DFT results

compound  symmetry  case  observed  theory  remark  average volume per atom [Å³ per atom]
Pb2Ge5Se5Te2  Imm2  -  -  DFT (r2SCAN)  -  26.9
KS3  #14  -  -  r²SCAN+rVV10  -  26.6
SnSiGe2  #156  -  -  SG4  -  24.6
C8H6AgN3O2  P21/c  -  -  r²SCAN+rVV10  -  10.1
Sc2NiRh5B2  #127  -  -  DFT (r2SCAN)  -  12.9
TiSe2  #194  -  TiSe2 (P-3m1): volume 21.80 Å³/atom (diffraction)  r²SCAN+D3(BJ)  -  22.1
RbBaP  F-43m  -  -  DFT (LDA)  -  36.4
CaNi2Sn2O7  #139  -  -  DFT (r2SCAN)  not the ground state  11.7
Zr4PdAg  #123  -  -  DFT (r2SCAN)  -  20.7
YCuS2  #62  -  volume 21.06 Å³/atom (diffraction)  DFT (r2SCAN)  -  20.7
ThZn4  #139  -  volume 18.87 Å³/atom (diffraction)  DFT (r2SCAN)  -  18.5
ErPd2Si2  I4/mmm  -  volume 16.34 Å³/atom (diffraction)  DFT (r2SCAN)  -  16.7
C40 VSi2  #180  -  volume 12.82 Å³/atom (diffraction)  PET-MAD-S 1.6 (machine-learned potential)  -  12.4
Cs2Be2O3  #14  -  -  DFT (r2SCAN)  -  20.6
Y6As2Sb3Bi  #12  -1.5% biaxial strain parallel to (001)  -  DFT (r2SCAN)  -  27.9
NiCo2RhO6  #146  -  -  r²SCAN+U  -  9.6
Pd2PbBi  #8  -  -  DFT (r2SCAN)  -  21.2
CrCoF6  #148  -  -  DFT (r2SCAN)  -  11.6
SrPbCo4C4  #97  -  -  MACE-MPA-0 (machine-learned potential)  -  15.8
La2Pd9Ga  #65  -  -  DFT (r2SCAN)  -  18.3
Ba2CuPdGe6  Amm2  -  -  DFT (PBEsol)  -  20.8
ReIr  #51  -  -  DFT (r2SCAN)  -  14.3
Y2ZnGa3  Imm2  -  -  DFT (r2SCAN)  -  20.2
Sb2O3  #14  -1.2% biaxial strain parallel to (010)  unstrained Sb2O3 (Fd-3m): volume 17.17 Å³/atom (diffraction)  HSE06+D3(BJ)  -  16.3